* FeB-type PtY, (001) surface plane, outermost layer PtY, subsurface PtY: r2SCAN meta-GGA surface energy per unit area 1.30 J m⁻²
* HfTiMoAl (space group F-43m): r2SCAN meta-GGA wavelength at the reflectance minimum 550 nm, reflectivity at the dip wavelength 49 %
* P₃RhSi₃ (space group P2₁): r2SCAN meta-GGA C44 78.3 GPa, C55 97.4 GPa, C66 63.7 GPa, C15 -2.3 GPa, C25 -2.6 GPa, C35 -1.0 GPa
* In₂Te₄Zn (space group I4̄): HSE06 hybrid DFT computed smallest direct gap 1.73 eV, bandgap calculated with spin–orbit coupling (SOC) 1.42 eV, computed spin-orbit-corrected direct band-gap energy 1.42 eV [measured: smallest direct gap = 1.87 eV (reflectivity), band gap = 1.4 eV (roughly, a direct gap, at an unstated temperature, by optical absorption)]
* Mo0.95Zr0.05S2 (space group R3m), random alloy: r2SCAN+rVV10 average Mo–S nearest-neighbor distance 2.40 Å, average Zr–S nearest-neighbor distance 2.52 Å
* Zr₀.₇₁Ta₀.₁₉Cu₀.₁ metallic glass: r2SCAN meta-GGA (remark: a learned potential made the glass; some cells are partly ordered) resistivity ρ at room temperature (Kubo-Greenwood) 147 uOhm cm
* FeNiPt₂ (space group I4̄m2), (100) surface plane, t_film = 5.6 Å: PET-OMat-S (machine-learned potential) surface energy per unit area 2.10 J m⁻²
* CoGe2 (space group Cmce): r2SCAN meta-GGA volume per atom 14.1 Å³/atom
* Ir₃Ni (space group Pmmm): r2SCAN meta-GGA K0 330 GPa
* Hf3ZrN2 (space group C2/m), (112) surface: r2SCAN meta-GGA electron work function 3.91 eV
* Al₂Ba₃Te₆ (space group C2/c): r2SCAN+rVV10 shifted to the HSE06 gap refractive index for 589 nm light polarised parallel to the c-axis 2.69, index of refraction for b-polarized light (589 nm) 2.73, refractive index at 589 nm for light polarized along a 2.77
* K₄Np₃S₈V (space group R3̄m): r2SCAN+rVV10 DOS at the Fermi level (SOC included) 0.19 per eV per atom
* Ba₃IrO₇ (space group P4/mbm): SevenNet-0 (machine-learned potential) K0 68 GPa
* ThB4O8 (space group C2/c), at 600 K: r2SCAN meta-GGA frequency below which phonons contribute 50% of κL in 100 nm grains 184 cm^-1, frequency below which phonons contribute 90% of κL in 100 nm grains 666 cm^-1
* vacancy-ordered double perovskite Cs₂HfI₆, (110) surface plane, outermost layer a half layer of I, subsurface Cs₂HfI₂, from the bulk band edges: HSE06 hybrid DFT surface ionization energy 6.49 eV
* ordered AlP₀.₇₅As₀.₂₅ (space group P3m1): r2SCAN meta-GGA me* 0.33 m0
* Cu3AsSeS3 (space group Cm): HSE06+SOC Seebeck coefficient at zero doping and 300 K with 1/τ(E) ∝ DOS(E) -284 μV K⁻¹, Seebeck coefficient at zero doping and 600 K with 1/τ(E) ∝ DOS(E) -244 μV K⁻¹, Seebeck coefficient at zero doping and 900 K with 1/τ(E) ∝ DOS(E) -167 μV K⁻¹
* Co4Fe3Ni (space group P-4m2), at 12 GPa: r2SCAN meta-GGA magnetization M 1.98 μB/atom
* B₂BaF₈ (space group C2/m), Na atom occupying a Ba lattice site (Na_{Ba}), growth conditions most conducive to defect formation: r2SCAN with HSE06 band edges (remark: further charges may be stable) formation energy at the VBM for charge state 0 0.45 eV, formation energy at the VBM for charge state -1 3.62 eV
* Cs₃HO₈Se₂ (space group C2/m), free carriers (electrons): r2SCAN+SOC thermopower at 900 K for a doping level of 1e+18 cm⁻³ -564 μV K⁻¹, thermopower at 900 K for a doping level of 1e+19 cm⁻³ -367 μV K⁻¹, thermopower at 900 K for a doping level of 1e+20 cm⁻³ -180 μV K⁻¹, thermopower at 900 K for a doping level of 1e+21 cm⁻³ -46 μV K⁻¹
* Pm-3m YMg(100) on Cmc21 Ca3Ti2O7(100): r2SCAN+rVV10 with HSE06 band edges (remark: this method failed a lab check: a barrier's change between two metals on one substrate) barrier height ΦBn 0.174 eV, barrier height ΦBp 3.86 eV
* Al₂MnNiPt₂Ti₂ (space group P4̄m2): r2SCAN meta-GGA magnetization M 0.00 μB/atom
* CGeV₂ (space group P6₃/mmc): vdW-DF2 elastic constant C33 217 GPa, elastic constant C44 108 GPa, elastic constant C66 68.9 GPa
* H4MnAs3NS6 (space group R3), +2.25% biaxial strain in the (0001) plane: PET-OMat-S (machine-learned potential) strain-induced change in total energy 3.117 meV atom⁻¹, mean in-plane stress σ∥ (positive = tensile) 1.126 GPa
* ordered Ba₀.₅Ca₀.₅Sn₃ (space group P6̄m2): r2SCAN meta-GGA zz component of the Ba electric-field-gradient tensor in its principal axis system 3.27 ×10²¹ V/m², EFG asymmetry parameter η at the Ba site 0.00, absolute value of eQV_zz/h at the barium nucleus 18.7 MHz, highest Ba NQR frequency 9.33 MHz, zz component of the Ca electric-field-gradient tensor in its principal axis system 0.57 ×10²¹ V/m², EFG asymmetry parameter η at the Ca site 0.00
* B₁₈CScSi₄ (space group C2/m): r2SCAN+SOC (remark: The undoped crystal's own electrons and holes change the coefficient by 10 μV/K or more up to 10¹⁸ per cm³ at 900 K, and the second set's often at heavier doping and lower temperature too. Those values hang on the gap, and on giving electrons and holes the same relaxation time. r2SCAN usually makes a gap too narrow) intrinsic electrical conductivity divided by the relaxation time at 600 K 0.00018 ×10¹⁸ per Ω m s, intrinsic electrical conductivity divided by the relaxation time at 900 K 0.012 ×10¹⁸ per Ω m s
* Pnnm FeP2(010) on Cmcm Ta3N5(110): r2SCAN+rVV10 with HSE06 band edges VBO (FeP₂ − Ta₃N₅) 0.793 eV, CBO (FeP₂ − Ta₃N₅) 0.172 eV
* CaLaRhGa (space group Amm2): r2SCAN meta-GGA ε2 at 0.5 eV excluding the intraband (Drude) term 53, ε2 at 0.75 eV excluding the intraband (Drude) term 54, ε2 at 1 eV excluding the intraband (Drude) term 35, ε2 at 1.25 eV excluding the intraband (Drude) term 33, ε2 at 1.5 eV excluding the intraband (Drude) term 20, ε2 at 2 eV excluding the intraband (Drude) term 20
* AlCaGaZn₂ (space group Imm2): r2SCAN meta-GGA zz component of the Ca electric-field-gradient tensor in its principal axis system 1.18 ×10²¹ V/m², EFG asymmetry parameter η at the Ca site 0.03, absolute value of eQV_zz/h at the calcium nucleus 1.16 MHz, highest Ca NQR frequency 0.249 MHz, zz component of the Ga electric-field-gradient tensor in its principal axis system 2.48 ×10²¹ V/m², EFG asymmetry parameter η at the Ga site 0.48
* UNi4Zn (space group F-43m): r2SCAN meta-GGA density 11.2 g cm⁻³
* Ba₄Br₂Si₃ (space group P2₁/c), (010) surface plane, outermost layer Ba, subsurface Ba and Ba, from the bulk band edges: r2SCAN+rVV10 surface ionization energy 2.87 eV
* Cs2NaCrCl6 (space group Fm-3m): r2SCAN+U+rVV10 shortest Cr–Cl distance 2.37 Å, shortest Na–Cl distance 2.74 Å, shortest Cs–Cl distance 3.62 Å